Calculated properties

Ag10InSn (C2/m); r²SCAN; cell volume per atom: 18 Å^3/atom
Li3CuB3O7 (P-1); r2SCAN+U; cell volume per atom: 10 Å^3/atom
CsCl-type PdCu; r²SCAN; cell volume per atom: 13 Å^3/atom [expt.: volume = 13.34 Å³/atom (diffraction)]
La2CdCu (Amm2); HSE06; cell volume per atom: 28 Å^3/atom